| formula | symmetry | system | lab value | method | remark | result |
|---|---|---|---|---|---|---|
| Mo3Se6Te2W | P-6m2 | - | - | r2SCAN+rVV10 | - | vib. free energy (50 K) 35 meV atom⁻¹; vib. free energy (100 K) 31 meV atom⁻¹; vib. free energy (200 K) 15 meV atom⁻¹; vib. free energy (298 K) -12 meV atom⁻¹; vib. free energy (600 K) -138 meV atom⁻¹; vib. free energy (1000 K) -363 meV atom⁻¹ |
| LuO4Pu | P4/mmm | - | - | r2SCAN+U | - | magnetic polarization J 0.48 T |
| Cs2F6InLi | P-3m1 | - | - | r2SCAN+D3(BJ) | - | V/N 18.0 Å3/atom |
| La2PTe | R-3m | on the lattice of La2AsTe | - | WC | - | N(E) within ~0.2 eV of E_F 0.490 states/eV per atom; average band velocity magnitude at E_F 4.651 10⁵ m/s |
| Se8Sn2TiW | C2/m | - | - | DFT (PBEsol) | - | E_f -0.49 eV per atom |
| PdS2/PtTe2 van der Waals heterostructure | - | - | - | r2SCAN+rVV10 | - | binding energy between the layers 16.0 meV/Å^2; separation between the two sheets 3.37 Å; interface dipole barrier -0.00171 eV |
| Al3MgPd4Sr2 | P-4m2 | - | - | r2SCAN meta-GGA | - | interband ε_2 at 3 eV 4.2; interband ε_2 at 5 eV 4.0 |
| C15H11NOS2 | P-1 | - | - | r2SCAN+rVV10 | - | electron occupation of the 2p subshell per nitrogen atom 3.5; band center ε_2p − E_VBM of occupied N states -3.86 eV; electron occupation of the 3p subshell per sulfur atom 3.8; band center ε_3p − E_VBM of occupied S states -3.10 eV |
| At4CdZn | P222_1 | - | - | HSE06 hybrid DFT | - | unit cell dimension a 6.789 Å; cell parameter along the b axis 12.15 Å; unit cell dimension c 6.749 Å; ρ 6.071 g cm⁻³; average nearest-neighbor distance 2.789 Å; d_min(Cd–first shell) 2.901 Å |
| C8H20Br2CoO6 | P-1 | - | - | r2SCAN+rVV10 | - | magnetic polarization J 0.10 T |
| Fe2Pt6V | Fmmm | - | - | r2SCAN + SOC | - | vanadium orbital moment m_orb for S ∥ c 0.075 μB; orbital magnetic moment of vanadium with spins along the a axis 0.068 μB |
| IrPdV2 | Pmmn | - | - | r2SCAN meta-GGA | - | maximum ρλ over the transport axes 22.3 ×10⁻¹⁶ Ω m² |
| As3SbSi2Zn2 | C2 | - | - | r2SCAN + SOC | The undoped crystal's own electrons and holes change the coefficient by 10 μV/K or more up to 10¹⁸ per cm³ at 900 K, and the second set's often at heavier doping and lower temperature too. Those values hang on the gap, and on giving electrons and holes the same relaxation time. r2SCAN usually makes a gap too narrow. HSE06 gives these bands a gap of 1.29 eV | S (undoped, τ ∝ 1/DOS, 600 K) -627 μV K⁻¹; S (undoped, τ ∝ 1/DOS, 900 K) -390 μV K⁻¹ |
| AlCaMg | P4/nmm | at 2 GPa | - | PET-OMat-S (machine-learned potential) | without LO-TO splitting | highest-frequency Γ mode without LO–TO splitting 274 cm^-1 |
| Pd3Al5 | R-3m | (10-14) surface | - | r2SCAN meta-GGA | - | work function Φ 4.27 eV |
| Ba2PbS3 | P-3m1 | on the lattice of Ba2CaS3 | - | DFT (PBEsol) | - | G_VRH 27.81 GPa; VRH-averaged elastic modulus E 72.38 GPa; elastic stiffness c11 94.93 GPa; elastic stiffness c12 34.61 GPa; elastic stiffness c13 50.63 GPa |
| CuO5OsRa | C2/c | - | - | r2SCAN+U | - | net spin moment 0.00 μB per atom |
| La3Rh2PtSn3 | P31m | neutral Pt-on-Rh antisite, 27-atom cell | - | r2SCAN meta-GGA | - | N(E) within ~0.4 eV of E_F 0.450 states/eV per atom |
| CuMn2Zn9 | P-1 | - | - | r2SCAN meta-GGA | - | V/N 13.8 Å3/atom |
| AlPtTa | F-43m | -3.6% uniaxial strain along [110] | - | DFT-LDA | - | V/N 17.5 Å3/atom |
| PtSe4Zr | C2/m | nanosheet, 2 layers | - | EV93 | - | valence band maximum below the vacuum level 4.96 eV |
| CoGa2SrZn | P4/mmm | - | - | r2SCAN meta-GGA | - | compression modulus 73 GPa |
| Zr6CuBi2 | P-62m | - | - | r2SCAN meta-GGA | - | Zr–Cu nearest-neighbor distance 2.66 Å; Zr–Bi nearest-neighbor distance 3.06 Å |
| Ba2IrPdGa6 | R-3m | - | - | r2SCAN meta-GGA | - | reflectance at 450 nm 54 %; reflectance at 550 nm 55 %; reflectance at 633 nm 50 %; reflectance at 650 nm 50 % |
| stishovite (silica) | P4_2/mnm | pH: 7 | - | a Pourbaix diagram (r2SCAN, with tabulated energies of ions and oxides) | - | Pourbaix decomposition energy at pH 7 and 1.23 V 0.18 eV per atom; atomic fraction lost to dissolution or gas evolution at pH 7 and 1.23 V (excluding O and H) 100 %; volume ratio of oxygen-containing solid products to the parent phase at pH 7 and 1.23 V 0.0 |
| In3PdSr4 | Pmm2 | - | - | r2SCAN meta-GGA | - | C11 36.7 GPa; C12 23.7 GPa; C13 20.1 GPa; C22 62.6 GPa; C23 17.9 GPa; C33 48.5 GPa |
| 8H-zinc sulfide | P6_3mc | - | band gap = 3.83 eV (8H) | HSE06 hybrid DFT | - | calculated band gap 3.45 eV |
| Ca2NO3P | Pnma | p-type carriers | - | HSE06 + SOC | - | Seebeck coefficient S at T = 900 K and doping concentration 1e+18 cm⁻³ 724 μV K⁻¹; Seebeck coefficient S at T = 900 K and doping concentration 1e+19 cm⁻³ 526 μV K⁻¹; Seebeck coefficient S at T = 900 K and doping concentration 1e+20 cm⁻³ 330 μV K⁻¹; Seebeck coefficient S at T = 900 K and doping concentration 1e+21 cm⁻³ 149 μV K⁻¹ |
| Ag5AsS5 | C2/m | - | - | r2SCAN meta-GGA | - | real part of the dielectric constant at a wavelength of 633 nm 5.3; imaginary part of the relative permittivity at 633 nm 5.9 |
| Se6Sn2Zr | P-3m1 | - | - | SG4 | - | electron band mass 0.42 m_0 |
| K3ZnF6 | P-1 | +3% biaxial strain in the (001) plane, other dimensions held | - | HSE06 hybrid DFT | - | E_strain 6.486 meV atom⁻¹; mean biaxial stress (tension positive) 1.847 GPa |
| CuGeSe3 | P2_1/m | - | - | r2SCAN+rVV10 | - | EFG tensor eigenvalue V_zz for Cu 0.72 ×10²¹ V/m²; η of the EFG at Cu 0.31; magnitude of e²qQ/h at the Cu site 3.85 MHz; highest-frequency Cu NQR line 1.96 MHz; EFG tensor eigenvalue V_zz for Ge -1.66 ×10²¹ V/m²; η of the EFG at Ge 0.62 |